Computed values

YLuNi2Sb2 (P-4m2, #115) by PET-OMAD-S (machine-learned potential) => mean linear thermal expansivity at 300 K 12.01 ppm/°C, thermodynamic Grüneisen parameter γth at 300 K 1.833, constant-pressure heat capacity at 300 K 146.10 J/(mol K), S_298.15 214.98 J/(mol K)
NaCl-type potassium iodide (KI) by PBEsol => mean linear thermal expansivity at 300 K 40.87 ppm/°C, thermodynamic Grüneisen parameter γth at 300 K 1.575, constant-pressure heat capacity at 300 K 52.12 J/(mol K), S_298.15 106.80 J/(mol K) [experiment: linear thermal expansion coefficient 42.6 10⁻⁶/K (313 K), Grüneisen parameter 1.45 (NaCl structure, 298 K, thermal expansion data), heat capacity 52.93 J/(mol K) (298 K), standard entropy 106.32 J/(mol K) (298.15 K)]
Ba2Mg4Bi3As (Cm, #8) by PBEsol => mean linear thermal expansivity at 300 K 14.28 ppm/°C, thermodynamic Grüneisen parameter γth at 300 K 1.289, constant-pressure heat capacity at 300 K 243.4 J/(mol K), S_298.15 412.9 J/(mol K)
Sn5Si3 (P-43m, #215) by PET-OMAD-S (machine-learned potential) => mean linear thermal expansivity at 300 K 2.773 ppm/°C, thermodynamic Grüneisen parameter γth at 300 K 0.325, constant-pressure heat capacity at 300 K 184.16 J/(mol K), S_298.15 284.88 J/(mol K)
MgTiB4 (Pmmm, #47) by LDA => mean linear thermal expansivity at 300 K 6.011 ppm/°C, thermodynamic Grüneisen parameter γth at 300 K 1.303, constant-pressure heat capacity at 300 K 92.10 J/(mol K), S_298.15 60.90 J/(mol K)
diamond (carbon) (C), at p = 12 GPa by PBE => mean linear thermal expansivity at 300 K 0.934 ppm/°C, thermodynamic Grüneisen parameter γth at 300 K 0.733, constant-pressure heat capacity at 300 K 6.095 J/(mol K), S_298.15 2.301 J/(mol K) [experiment: C (diamond, Fd-3m) at ambient pressure: linear thermal expansion coefficient 1 10⁻⁶/K (300 K, type IIa), Grüneisen parameter 1.1 (derived from expansion, compressibility and heat capacity), heat capacity 6.25 J/(mol K) (298 K, type 1), standard entropy 2.4 J/(mol K) (298 K)]
AlBN2 (P-4m2, #115) by PET-OMAD-S (machine-learned potential) => mean linear thermal expansivity at 300 K 3.268 ppm/°C, thermodynamic Grüneisen parameter γth at 300 K 0.947, constant-pressure heat capacity at 300 K 52.68 J/(mol K), S_298.15 30.792 J/(mol K)
Mg2Ag2BiSb (P-4m2) by PET-OMAD-S (machine-learned potential) => mean linear thermal expansivity at 300 K 18.34 ppm/°C, thermodynamic Grüneisen parameter γth at 300 K 1.894, constant-pressure heat capacity at 300 K 149.40 J/(mol K), S_298.15 254.28 J/(mol K)
zinc-blende GaP (F-43m) by PBEsol => mean linear thermal expansivity at 300 K 4.924 ppm/°C, thermodynamic Grüneisen parameter γth at 300 K 0.695, constant-pressure heat capacity at 300 K 43.76 J/(mol K), S_298.15 52.60 J/(mol K) [experiment: linear thermal expansion coefficient 5.3 10⁻⁶/K (zincblende, 300 K), Grüneisen parameter 0.76 (high-temperature value, thermal expansion), heat capacity 44.11 J/(mol K) (298.15 K), standard entropy 12.5 cal/(mol K) (298 K)]
YP (yttrium phosphide) (Fm-3m, #225) by PBEsol => mean linear thermal expansivity at 300 K 8.925 ppm/°C, thermodynamic Grüneisen parameter γth at 300 K 1.425, constant-pressure heat capacity at 300 K 45.94 J/(mol K), S_298.15 54.74 J/(mol K)
Ti4CN3 (Pm-3m) by PET-OMAD-S (machine-learned potential) => mean linear thermal expansivity at 300 K 6.291 ppm/°C, thermodynamic Grüneisen parameter γth at 300 K 1.693, constant-pressure heat capacity at 300 K 143.04 J/(mol K), S_298.15 110.08 J/(mol K)
rock-salt rubidium chloride (RbCl) (Fm-3m, #225) by PET-OMAD-S (machine-learned potential) => mean linear thermal expansivity at 300 K 37.38 ppm/°C, thermodynamic Grüneisen parameter γth at 300 K 1.563, constant-pressure heat capacity at 300 K 51.60 J/(mol K), S_298.15 95.86 J/(mol K) [experiment: linear thermal expansion coefficient 38.13 10⁻⁶/K (powder, 293 to 463 K, X-ray diffraction), Grüneisen parameter 1.39 (NaCl structure, from thermal data), heat capacity 52.38 J/(mol K) (298 K), standard entropy 95.9 J/(mol K) (B1, 298.15 K)]
rock-salt ZrN (Fm-3m) by PET-OMAD-S (machine-learned potential) => mean linear thermal expansivity at 300 K 6.712 ppm/°C, thermodynamic Grüneisen parameter γth at 300 K 1.751, constant-pressure heat capacity at 300 K 39.56 J/(mol K), S_298.15 38.16 J/(mol K) [experiment: linear thermal expansion coefficient 7.03 10⁻⁶/K (ceramic, mean up to the stated temperature), heat capacity 9.65 cal/(mol K) (298.15 K, low-temperature calorimetry), standard entropy 38.89 J/(mol K) (298 K)]
Cd2SeS (Cm, #8) by PET-OMAD-S (machine-learned potential) => mean linear thermal expansivity at 300 K 3.795 ppm/°C, thermodynamic Grüneisen parameter γth at 300 K 0.423, constant-pressure heat capacity at 300 K 94.72 J/(mol K), S_298.15 160.36 J/(mol K)
ZrTi2B6 (R-3m) by PBEsol => mean linear thermal expansivity at 300 K 4.720 ppm/°C, thermodynamic Grüneisen parameter γth at 300 K 1.304, constant-pressure heat capacity at 300 K 136.26 J/(mol K), S_298.15 90.99 J/(mol K)
Pd (palladium) (Fm-3m, #225) by PET-OMAD-S (machine-learned potential) => mean linear thermal expansivity at 300 K 13.07 ppm/°C, thermodynamic Grüneisen parameter γth at 300 K 2.966, constant-pressure heat capacity at 300 K 24.66 J/(mol K), S_298.15 35.59 J/(mol K) [experiment: linear thermal expansion coefficient 11.9 10⁻⁶/K (273 to 373 K, mean coefficient), Grüneisen parameter 2.23 (derived from expansion, compressibility and heat capacity), heat capacity 26.3 J/(mol K) (fcc), standard entropy 9.05 cal/(mol K) (298 K)]
LuCo3B2 (P6/mmm, #191) by PBEsol => mean linear thermal expansivity at 300 K 7.431 ppm/°C, thermodynamic Grüneisen parameter γth at 300 K 1.555, constant-pressure heat capacity at 300 K 126.54 J/(mol K), S_298.15 138.54 J/(mol K)
Al (Fm-3m), at 2.5 GPa by PBE => mean linear thermal expansivity at 300 K 17.55 ppm/°C, thermodynamic Grüneisen parameter γth at 300 K 1.995, constant-pressure heat capacity at 300 K 23.57 J/(mol K), S_298.15 26.09 J/(mol K) [experiment: Al (Fm-3m) at ambient pressure: linear thermal expansion coefficient 23.1 10⁻⁶/K (wrought), Grüneisen parameter 2.17 (293 K, from expansion), heat capacity 24.3 J/(mol K) (300 K), standard entropy 28.3 J/(mol K) (298.15 K)]
fcc lithium metal (Li) by PBE => mean linear thermal expansivity at 300 K 38.25 ppm/°C, thermodynamic Grüneisen parameter γth at 300 K 0.852, constant-pressure heat capacity at 300 K 23.61 J/(mol K), S_298.15 26.79 J/(mol K) [experiment: Li (Im-3m): linear thermal expansion coefficient 46 10⁻⁶/K (298 K), Grüneisen parameter 0.878 (295 K, measured P-V-T equation of state), standard entropy 28 J/(mol K) (298.2 K, heat capacity integration); Li (bcc, Im-3m): heat capacity 24.77 J/(mol K) (293.15 K)]
CsCl-type CsBr (Pm-3m) by PBEsol => mean linear thermal expansivity at 300 K 50.12 ppm/°C, thermodynamic Grüneisen parameter γth at 300 K 2.229, constant-pressure heat capacity at 300 K 54.48 J/(mol K), S_298.15 114.08 J/(mol K) [experiment: linear thermal expansion coefficient 47.1 10⁻⁶/K (283 K), Grüneisen parameter 1.93 (expansion), heat capacity 51.8 J/(mol K) (CsCl structure, 300 K), standard entropy 113.05 J/(mol K) (298 K)]
Y3Cu2Au (P-3m1) by PET-OMAD-S (machine-learned potential) => mean linear thermal expansivity at 300 K 13.44 ppm/°C, thermodynamic Grüneisen parameter γth at 300 K 1.643, constant-pressure heat capacity at 300 K 149.16 J/(mol K), S_298.15 271.92 J/(mol K)
orthorhombic platinum silicide (PtSi) (Pnma, #62) by PBEsol => mean linear thermal expansivity at 300 K 8.546 ppm/°C, thermodynamic Grüneisen parameter γth at 300 K 1.998, constant-pressure heat capacity at 300 K 46.10 J/(mol K), S_298.15 62.06 J/(mol K) [experiment: linear thermal expansion coefficient 14 10⁻⁶/K (298 K)]
MgCN2 (magnesium cyanamide) (C2/m, #12) by PBEsol => mean linear thermal expansivity at 300 K 10.82 ppm/°C, thermodynamic Grüneisen parameter γth at 300 K 1.226, constant-pressure heat capacity at 300 K 65.60 J/(mol K), S_298.15 56.52 J/(mol K)
fcc Ca (Fm-3m) by LDA => mean linear thermal expansivity at 300 K 18.95 ppm/°C, thermodynamic Grüneisen parameter γth at 300 K 0.986, constant-pressure heat capacity at 300 K 25.49 J/(mol K), S_298.15 41.45 J/(mol K) [experiment: linear thermal expansion coefficient 22 10⁻⁶/K (below 300 C), Grüneisen parameter 1.1, heat capacity 6.29 cal/(mol K) (fcc), standard entropy 9.9 cal/(mol K) (α, 298 K)]
Na4I3Br (Pm-3m, #221) by LDA => mean linear thermal expansivity at 300 K 40.32 ppm/°C, thermodynamic Grüneisen parameter γth at 300 K 1.939, constant-pressure heat capacity at 300 K 208.56 J/(mol K), S_298.15 372.72 J/(mol K)
zinc-blende cadmium selenide (CdSe) by PET-OMAD-S (machine-learned potential) => mean linear thermal expansivity at 300 K 3.205 ppm/°C, thermodynamic Grüneisen parameter γth at 300 K 0.347, constant-pressure heat capacity at 300 K 48.20 J/(mol K), S_298.15 86.52 J/(mol K) [experiment: CdSe (P63mc): linear thermal expansion coefficient 3.8 10⁻⁶/K (300 K), heat capacity 11.8 cal/(mol K); CdSe (hexagonal, P63mc): standard entropy 83.3 J/(mol K) (298 K)]
lime (CaO), at p = 4 GPa by PET-OMAD-S (machine-learned potential) => mean linear thermal expansivity at 300 K 10.33 ppm/°C, thermodynamic Grüneisen parameter γth at 300 K 1.492, constant-pressure heat capacity at 300 K 42.34 J/(mol K), S_298.15 39.24 J/(mol K) [experiment: CaO (Fm-3m) at ambient pressure: Grüneisen parameter 1.27, heat capacity 42.8 J/(mol K); CaO (NaCl type, Fm-3m) at ambient pressure: linear thermal expansion coefficient 12.9 10⁻⁶/K; CaO (cubic, Fm-3m) at ambient pressure: standard entropy 9.5 cal/(mol K)]
B1 cesium chloride (CsCl) by PBEsol => mean linear thermal expansivity at 300 K 36.19 ppm/°C, thermodynamic Grüneisen parameter γth at 300 K 1.622, constant-pressure heat capacity at 300 K 51.80 J/(mol K), S_298.15 104.60 J/(mol K) [experiment: CsCl (Pm-3m): linear thermal expansion coefficient 53 10⁻⁶/K, Grüneisen parameter 1.97 (at normal volume (V/V0 = 1)), heat capacity 52.5 J/(mol K) (298.15 K), standard entropy 101.17 J/(mol K) (298 K)]
B2 NiAl (Pm-3m) by PBEsol => mean linear thermal expansivity at 300 K 11.72 ppm/°C, thermodynamic Grüneisen parameter γth at 300 K 1.919, constant-pressure heat capacity at 300 K 45.88 J/(mol K), S_298.15 51.30 J/(mol K) [experiment: linear thermal expansion coefficient 15.1 10⁻⁶/K (B2 (CsCl type)), heat capacity 45.9 J/(mol K) (300 K), standard entropy 12.93 cal/(mol K) (CsCl type, 298 K)]
zinc-blende beryllium telluride (BeTe), at p = 6 GPa by PET-OMAD-S (machine-learned potential) => mean linear thermal expansivity at 300 K 4.536 ppm/°C, thermodynamic Grüneisen parameter γth at 300 K 0.695, constant-pressure heat capacity at 300 K 39.48 J/(mol K), S_298.15 50.74 J/(mol K) [experiment: BeTe (zinc blende, F-43m) at ambient pressure: linear thermal expansion coefficient 7.66 10⁻⁶/K (300 K)]
Li2O (lithium oxide) (Fm-3m, #225) by PET-OMAD-S (machine-learned potential) => mean linear thermal expansivity at 300 K 20.72 ppm/°C, thermodynamic Grüneisen parameter γth at 300 K 1.361, constant-pressure heat capacity at 300 K 53.79 J/(mol K), S_298.15 36.57 J/(mol K) [experiment: linear thermal expansion coefficient 33.6 10⁻⁶/K (298 to 1273 K), heat capacity 54.1 J/(mol K) (298 K), standard entropy 9.056 cal/(mol K) (fluorite, 298 K)]
bcc tantalum (Ta) by PBEsol => mean linear thermal expansivity at 300 K 6.612 ppm/°C, thermodynamic Grüneisen parameter γth at 300 K 1.758, constant-pressure heat capacity at 300 K 25.42 J/(mol K), S_298.15 41.27 J/(mol K) [experiment: linear thermal expansion coefficient 6.5 10⁻⁶/K (bcc, 293 K), Grüneisen parameter 1.75 (bcc), heat capacity 25.36 J/(mol K) (bcc, 298 K), standard entropy 41 J/(mol K) (bcc, 298 K)]